Calculated properties

Calculations on orthorhombic CsCdBSe₃ in Aem2 with DFT (r2SCAN) yield a volume of 31.9 Å³ per atom. Calculations on monoclinic PtPd₅Ge₂Si in Pm (ε_[100] = -2%, uniaxial) with PET-OMat-S (machine-learned potential) yield a volume of 15.2 Å³ per atom. With PET-OMat-S+D3(BJ) (machine-learned potential), we obtain for spinel ZnAl₂S₄ a volume of 17.7 Å³ per atom. As measured, it has a volume of 17.88 Å³/atom (diffraction). Calculations on trigonal Na₂GeTeO₆ in P3̄1c with DFT (r2SCAN) yield a volume of 12.0 Å³ per atom. When it is measured, the volume is 11.96 Å³/atom (diffraction). With DFT (r2SCAN), we obtain for trigonal Mo₂TaC₂N in P3̄m1 a volume of 10.6 Å³ per atom. With PET-MAD-S 1.6 (machine-learned potential), we obtain for 3C-SiC in F-43m a volume of 10.3 Å³ per atom. Experiment gives SiC (F-43m) a volume of 10.35 Å³/atom (diffraction). Calculations on AlB2-type HfB₂ with DFT (PBEsol) yield a volume of 9.7 Å³ per atom. As measured, HfB2 (P6/mmm) has a volume of 9.90 Å³/atom (diffraction). With DFT (r2SCAN), we obtain for CsAsO2 in P-4 a volume of 23.6 Å³ per atom. Calculations on CsLaHf2O6 in Cmmm with DFT (r2SCAN) yield a volume of 14.3 Å³ per atom. With DFT (r2SCAN), we obtain for orthorhombic V₃BeN in Cmcm a volume of 10.4 Å³ per atom. With DFT (r2SCAN), we obtain for YAlO3 in Pmc21 a volume of 10.1 Å³ per atom. As measured, YAlO3 (P63/mmc) has a volume of 12.34 Å³/atom (diffraction). With r2SCAN+rVV10, we obtain for monoclinic (C₂H₃N)₂(Br₂) in C2/m a volume of 13.3 Å³ per atom. With r2SCAN+U, we obtain for rhombohedral MgNiF₆ in R3̄ a volume of 11.0 Å³ per atom. With DFT (r2SCAN), we obtain for rock-salt TiN in Fm-3m (at 5 GPa) a volume of 9.4 Å³ per atom. Experiment gives TiN (Fm-3m) at ambient pressure a volume of 9.51 Å³/atom (diffraction). With r2SCAN+rVV10, we obtain for fischesserite (Ag₃AuSe₂) a volume of 20.5 Å³ per atom. Experiment gives it a volume of 20.52 Å³/atom (diffraction). With DFT (r2SCAN), we obtain for monoclinic MnFe₂AlO₄(OH)₄ in P2₁ a volume of 8.0 Å³ per atom. Calculations on C54-TiSi₂ (under an applied pressure of 4 GPa) with PET-OMAD-S (machine-learned potential) yield a volume of 13.4 Å³ per atom. In experiments on TiSi2 (Fddd) at ambient pressure, the volume is 14.14 Å³/atom (diffraction). Calculations on tetragonal Ba₂AuScO₄ in P4/mmm with DFT (r2SCAN) yield a volume of 17.7 Å³ per atom. Calculations on rhombohedral LiSnSe₂ in R3̄m with r2SCAN+rVV10 yield a volume of 21.8 Å³ per atom. With PBE+rVV10L, we obtain for trigonal Y₂AlN₃ in P3̄m1 a volume of 12.5 Å³ per atom. Calculations on trigonal LaAl₂Sb₂ in P3̄m1 with PET-OMat-S (machine-learned potential) yield a volume of 27.3 Å³ per atom. Calculations on antifluorite Li₂O (under an applied pressure of 9 GPa) with DFT (PBEsol) yield a volume of 7.3 Å³ per atom. In the lab, Li2O (Fm-3m) at ambient pressure shows a volume of 8.23 Å³/atom (diffraction). Calculations on trigonal Hf₂ZrC₃ in P3̄m1 with DFT (PBEsol) yield a volume of 12.4 Å³ per atom. Calculations on tetragonal BeGeN₂ in P4₁2₁2 with DFT (r2SCAN) yield a volume of 9.6 Å³ per atom.